First-principles data

C6H12N2NiO6 (P21), (001) surface, ending in H over OH2 (out of CONH3), C (out of CH), COH, H (out of CH), CNH (out of CONH3) and O, from the bulk band edges | HSE | surface electron affinity: 1.44 eV
CdCl2-type cobalt chloride, sheet, 1 layer | GW (G₀W₀@r2SCAN) | theoretical band gap: 4.78 eV; vs observed: CoCl2 (R-3m): band gap = 3.9 eV (film, 1 layer, scanning tunnelling spectroscopy at low temperature)
O6Rb (C2/c) | r²SCAN | field gradient Vzz (Rb): 0.61 ×10²¹ V/m² | field gradient's asymmetry (Rb): 0.84 | quadrupole coupling size (Rb): 1.96 MHz | highest NQR line (Rb): 1.09 MHz
AlAs4BGa4N2 (Cm) | rev-vdW-DF2 (remark: doubtful: it includes the strain energy of another functional's geometry) | energy of mixing from Ga2AlNAs2 and Ga2BNAs2 in the P3m1 structure: 17.36 meV/atom
Ag5GaLa6 (Immm) | r²SCAN | absorption of a small sphere in water (400 to 700 nm): 25 μm²/μm³ | absorption of a small sphere in water (700 to 1350 nm): 6.5 μm²/μm³
perovskite strontium tantalum oxynitride | r²SCAN | volume: 12.9 Å³ per atom
Lu2C3N6 (R-3c), -0.8% uniaxial strain along [1-100] | HSE | theoretical band gap: 5.42 eV
CdHgSe8Zn6 (P3m1) | GGA-PBEsol | theoretical band gap: 0.27 eV
CaF6Rb2Zn (Fm-3m) | r2SCAN+D4 | lowest optical phonon at the zone centre (negative if imaginary): 73.18 cm⁻¹ | mean electronic relative permittivity: 2.218 | long-wavelength refractive index (mean over directions): 1.489 | birefringence (extraordinary less ordinary index): 0.000
Ca3Al3Ge2NbO14 (P321) | r²SCAN (remark: doubtful) | electron effective mass: 2.59 electron masses
Ti2FeCu (Fm-3m) | r²SCAN | colour CIELAB (L*): 75 | colour CIELAB (a*): -5 | colour CIELAB (b*): -4 | colour CIELAB (C*): 7
C11H16Cl3N5Pd (P-1), V_{N}, site 2i at 0.1 0.8 0.45 | r2SCAN+rVV10 with HSE06 band edges | zero phonon line (electron capture at charge +1): 2.96 eV | relaxation energy (electron capture at charge +1): 0.47 eV | mean phonon energy (electron capture at charge +1): 75 meV | classical barrier to nonradiative capture (electron capture at charge +1): 3.27 eV | emission peak if radiative (electron capture at charge +1): 2.49 eV | emission width at 300 K (electron capture at charge +1): 0.47 eV
Pb3TiO5 (P21) | r2SCAN+rVV10 | magnetic moment: 0.00 μB per atom
Pn-3m SiC2N4(111) on P63/m Ca5P3O12F(0001) | r2SCAN+rVV10 with HSE06 band edges | valence offset (film less substrate): 0.57 eV | conduction offset (film less substrate): -1.41 eV
CZTS (I-4), Ni_{Sn}, 1 in 5 | r2SCAN+rVV10 | net spin moment of the cell: 2 μB | largest spin moment on one atom: 1.283 μB
As2BaFeZn (P4/nmm), double counting: fixed, kelvin: 600 | PBEsol+DMFT at 600 K with a fixed double counting | magnetic ions' share of the states at the poorer edge of the gap by DMFT, taken as 0 if there is no gap or a wide band sets it: 0.00 %
Ti8In (I4/mmm) | GGA-PBEsol (remark: without LO-TO splitting) | highest zone-center phonon: 261 cm⁻¹
I6VZr (P-31m), at 4 GPa | PBEsol+DMFT (remark: not the ground state) | largest lasting moment of a d shell in the paramagnet: 2.951 μB | largest instantaneous moment of a d shell: 3.114 μB
La2RhIr (Amm2) | r²SCAN | states at the Fermi level per eV per atom of its element (La 5d): 0.21 | states at the Fermi level per eV per atom of its element (La 4f): 0.023 | states at the Fermi level per eV per atom of its element (Rh 4d): 0.15 | states at the Fermi level per eV per atom of its element (Ir 5d): 0.14
Ag2AlSc2(110) surface (Cmmm), 8.4 Å film | r²SCAN | mean distance to the nearest neighbour: 2.780 Å | distance between the film's outermost nuclei: 6.952 Å | shortest distance between two atoms: 2.681 Å
Ba3Mn3N5 (P-1) | r²SCAN | gap slope with pressure: -5.1 meV/GPa | theoretical gap slope with log volume: 0.37 eV | theoretical least direct gap slope with log volume: 2.12 eV | log moment slope with log volume: 0.80 | hydrostatic bulk modulus: 72.8 GPa
AgRuTiY (P4mm) | PET-MAD-S 1.6 (machine-learned potential) | volume: 18.8 Å³ per atom
Ba5O14V5(01-11) surface (P-3m1), Ba termination above Ba and O, from the bulk band edges | HSE | surface ionization energy: 1.65 eV
ZrMnPt6 (P4/mmm) | r2SCAN with spin–orbit coupling | magnetic anisotropy constant: -1.68 MJ/m³ | magnetic anisotropy energy: -1.3 meV per magnetic atom | spin magnetisation: 0.45 T
Al3V4 (I4/mmm) | r²SCAN | elastic constant (C11): 243 GPa | elastic constant (C12): 124 GPa | elastic constant (C13): 97.4 GPa | elastic constant (C33): 249 GPa | elastic constant (C44): 123 GPa | elastic constant (C66): 123 GPa
FeGa2MnPt2Ti2 (P-4m2) | GGA-PBEsol | lattice constant a: 4.241 Å | lattice constant c: 6.000 Å
Zr8In (I4/mmm) | r²SCAN | plasma frequency: 2.80 eV | rms Fermi velocity: 2.76 ×10⁵ m/s | resistivity times mean free path: 18.5 ×10⁻¹⁶ Ω m² | lowest plasma frequency: 2.65 eV | highest plasma frequency: 2.87 eV | resistivity times mean free path along best axis: 17.9 ×10⁻¹⁶ Ω m²
PbSnTe2 (R-3m), holes | r2SCAN with spin–orbit coupling (remark: The undoped crystal's own electrons and holes change the coefficient by 10 μV/K or more up to 10¹⁸ per cm³ at 300 K, up to 10¹⁹ at 600 K and up to 10²⁰ at 900 K, and the second set's often at heavier doping and lower temperature too. Those values hang on the gap, and on giving electrons and holes the same relaxation time. r2SCAN usually makes a gap too narrow. HSE06 gives these bands a gap of 0.06 eV) | Seebeck coefficient at 300 K (doping 1e+18 per cm³): 156 μV/K | Seebeck coefficient at 300 K (doping 1e+19 per cm³): 121 μV/K | Seebeck coefficient at 300 K (doping 1e+20 per cm³): 114 μV/K | Seebeck coefficient at 300 K (doping 1e+21 per cm³): 42 μV/K
KCuVBr5 (C2/c) | r2SCAN with spin–orbit coupling | spin magnetisation: 0.11 T
CdCeCu (P-62m) | r²SCAN | nearest neighbours (Cu–Cd): 2.74 Å | nearest neighbours (Ce–Cu): 3.05 Å
Cs2S4Sn (C2/m) | r2SCAN+rVV10 shifted to the HSE06 gap | onset of direct absorption at 1 per μm: 3.19 eV | theoretical onset above band gap: 0.22 eV | onset of direct absorption at 10 per μm: 3.85 eV | direct absorption at 589 nm: 0.00 per μm | efficiency of an ideal solar cell 0.5 μm thick by direct absorption: 2.7 %
Co2F7Na2 (C2/m) | r2SCAN+U | distance to the next valence band of its spin: 0.00 eV | distance to the valence top of the other spin: 0.26 eV